| Compound | Symmetry | Case | observed | Theory | Remark | Result |
|---|---|---|---|---|---|---|
| MoSi2-type PdZr2 | - | - | - | r²SCAN | - | CV at 50 K 29.7 J/(mol K); CV at 100 K 54.9 J/(mol K); CV at 200 K 68.7 J/(mol K); CV at 298 K 72.0 J/(mol K); CV at 600 K 74.1 J/(mol K); CV at 1000 K 74.7 J/(mol K) |
| ZnNiMg | Imma | - | - | r²SCAN | - | hull distance 0.0 meV atom⁻¹; E_coh per atom 2.87 eV/atom; DOS(EF) 0.42 per eV per atom; γ_band 2.97 mJ/(mol K²); density 5.81 g/cc |
| Pd3Ni | Cmmm | on the lattice of PtPd3 | - | PBEsol+DMFT | - | Sommerfeld coefficient γ 15.352 mJ/(mol K²) |
| cotunnite-type PbBr2 | Pnma | at 6 GPa | PbBr2 (Pnma) at ambient pressure: heat capacity 80.1 J/(mol K) (298 K), standard entropy 161.5 J/(mol K) (298.15 K, evaluated compilation) | PBEsol | - | lowest zone-center optical phonon frequency (negative if imaginary) 33.06 cm^-1; orientation-averaged linear thermal expansion coefficient αL(300 K) 14.56 ppm/°C; mean Gruneisen parameter ⟨γ⟩ (300 K) 1.661; Cp at 300 K 74.82 J/(mol K); S_298.15 139.95 J/(mol K) |
| YAgAl3 | I4mm | - | - | r²SCAN | - | hull distance 4 meV atom⁻¹; E_coh per atom 3.96 eV/atom; DOS(EF) 0.20 per eV per atom; γ_band 2.30 mJ/(mol K²); density 4.71 g/cc |
| IrNi14Mn | Amm2 | - | - | r²SCAN | - | hull distance 40 meV atom⁻¹; E_coh per atom 4.74 eV/atom; DOS(EF) 1.07 per eV per atom; γ_band 40.2 mJ/(mol K²); density 10.08 g/cc; E_form (SOC) -0.020 eV/atom |
| FeZnCu4Ge2S8 | Amm2 | - | - | r²SCAN | - | phonon entropy Sph(50 K) 50 J/(mol K); phonon entropy Sph(100 K) 152 J/(mol K); phonon entropy Sph(200 K) 338 J/(mol K); phonon entropy Sph(298 K) 474 J/(mol K); phonon entropy Sph(600 K) 738 J/(mol K); phonon entropy Sph(1000 K) 938 J/(mol K) |
| In4ZnP4S | R3m | - | - | r2SCAN+rVV10 | - | CV at 50 K 73 J/(mol K); CV at 100 K 135 J/(mol K); CV at 200 K 202 J/(mol K); CV at 298 K 225 J/(mol K); CV at 600 K 243 J/(mol K); CV at 1000 K 247 J/(mol K) |
| In2MnCuSe4 | I-42m | - | - | r2SCAN+rVV10 | - | hull distance 120 meV atom⁻¹; E_coh per atom 3.51 eV/atom; DOS(EF) 0.43 per eV per atom; γ_band 8.08 mJ/(mol K²); density 5.27 g/cc |
| CrTaB4(11-20) surface | P6/mmm | 9.2 Å film | - | PBEsol+DMFT | - | Sommerfeld coefficient γ 12.840 mJ/(mol K²) |
| D022 VAl3 | I4/mmm | +2% biaxial strain in the (110) plane, other dimensions held | - | PBEsol+DMFT | - | Sommerfeld coefficient γ 3.328 mJ/(mol K²) |
| Rh5VSc2B2 | P4/mbm | - | - | r²SCAN | - | hull distance 39 meV atom⁻¹; E_coh per atom 6.05 eV/atom; DOS(EF) 0.23 per eV per atom; γ_band 5.4 mJ/(mol K²); density 8.49 g/cc |
| Zn4Ni3Mg | P4/mmm | - | - | r²SCAN | - | hull distance 67 meV atom⁻¹; E_coh per atom 2.88 eV/atom; DOS(EF) 0.42 per eV per atom; γ_band 7.84 mJ/(mol K²); density 7.58 g/cc |
| PtRuNb6 | Pm-3 | - | - | r²SCAN | - | hull distance 0.0 meV atom⁻¹; E_coh per atom 6.69 eV/atom; DOS(EF) 0.57 per eV per atom; γ_band 10.72 mJ/(mol K²); density 10.32 g/cc; E_form (SOC) -0.371 eV/atom |
| Ir2Co3 | C2/m | - | - | r²SCAN | - | CV at 50 K 33.5 J/(mol K); CV at 100 K 81.0 J/(mol K); CV at 200 K 111.0 J/(mol K); CV at 298 K 118.0 J/(mol K); CV at 600 K 123.0 J/(mol K); CV at 1000 K 124.0 J/(mol K) |
| Ru2CaC2 | I4/mmm | - | - | PBEsol+DMFT | - | Sommerfeld coefficient γ 4.035 mJ/(mol K²) |
| ZrMn6Ge6 | P6/mmm | - | - | r²SCAN | - | CV at 50 K 57 J/(mol K); CV at 100 K 174 J/(mol K); CV at 200 K 270 J/(mol K); CV at 298 K 298 J/(mol K); CV at 600 K 317 J/(mol K); CV at 1000 K 322 J/(mol K) |
| SrNiPtGe | P2/m | 1 + 1 superlattice | - | PBEsol+DMFT | - | Sommerfeld coefficient γ 6.212 mJ/(mol K²) |
| SnAu5Ag4 | P4/mmm | - | - | r²SCAN | - | hull distance 58 meV atom⁻¹; E_coh per atom 3.22 eV/atom; DOS(EF) 0.28 per eV per atom; γ_band 6.5 mJ/(mol K²); density 13.9 g/cc; E_form (SOC) -0.023 eV/atom |
| In3PtRh2Y3 | P-62m | - | - | r²SCAN | - | hull distance 28 meV atom⁻¹; E_coh per atom 4.93 eV/atom; DOS(EF) 0.55 per eV per atom; γ_band 11.61 mJ/(mol K²); density 8.74 g/cc; E_form (SOC) -0.907 eV/atom |
| Y4SbAs2Se | P2/m | - | - | r2SCAN+rVV10 | - | hull distance 18 meV atom⁻¹; E_coh per atom 5.44 eV/atom; DOS(EF) 0.22 per eV per atom; γ_band 4.24 mJ/(mol K²); density 5.74 g/cc; E_form (SOC) -1.813 eV/atom |
| In4PtMg | Cmcm | - | - | r²SCAN | - | E_coh per atom 3.17 eV/atom; DOS(EF) 0.27 per eV per atom; γ_band 3.78 mJ/(mol K²); density 8.26 g/cc; E_form (SOC) -0.334 eV/atom |
| V2CAs2 | R-3m | - | - | PBEsol+DMFT | - | Sommerfeld coefficient γ 9.650 mJ/(mol K²) |
| ScBe2SbO6 | R-3 | - | - | r2SCAN, quasi-harmonic to first order, at constant pressure, with the electrons' part, if any | - | heat capacity at constant pressure at 300 K (r2SCAN) 165 J/(mol K) |
| Ti2Te3 | R-3c | - | - | r2SCAN+rVV10 | - | hull distance 32 meV atom⁻¹; E_coh per atom 4.31 eV/atom; DOS(EF) 0.41 per eV per atom; γ_band 4.90 mJ/(mol K²); density 6.16 g/cc; E_form (SOC) -0.831 eV/atom |
| OsTb2B6 | Pbam | - | - | r²SCAN | 4f levels left out | hull distance 0.0 meV atom⁻¹; DOS(EF) 0.07 per eV per atom; γ_band 1.44 mJ/(mol K²); density 9.79 g/cc; E_form (SOC) -0.707 eV/atom |
| TiTa2Se4 | C2/m | (010) surface, 8.5 Å film | - | PBEsol+DMFT | - | Sommerfeld coefficient γ 33.271 mJ/(mol K²) |
| MoOBr2I2 | C2/m | +1.5% biaxial strain in the (001) plane | - | PBEsol+DMFT | - | Sommerfeld coefficient γ 3.708 mJ/(mol K²) |
| V5Se4 | I4/m | +1.5% uniaxial strain along [100] | - | PBEsol+DMFT | - | Sommerfeld coefficient γ 24.858 mJ/(mol K²) |
| SnCuAg2 | P4/mmm | - | - | r²SCAN | - | hull distance 115 meV atom⁻¹; E_coh per atom 3.11 eV/atom; DOS(EF) 0.30 per eV per atom; γ_band 2.80 mJ/(mol K²); density 9.54 g/cc; E_form (SOC) 0.117 eV/atom |
| ZnCoSb6 | C2/m | - | - | r2SCAN+rVV10 | - | hull distance 111 meV atom⁻¹; E_coh per atom 2.92 eV/atom; DOS(EF) 0.37 per eV per atom; γ_band 7.04 mJ/(mol K²); density 6.99 g/cc; E_form (SOC) 0.015 eV/atom |
| a-Ni–Co–Si (56 at.% Ni, 29 at.% Co and 15 at.% Si) | - | - | - | r²SCAN | a learned potential made the glass; some cells are partly ordered | S_vib(300 K) 3.45 k_B per atom; zero-point energy (ZPE) 39.4 meV atom⁻¹ |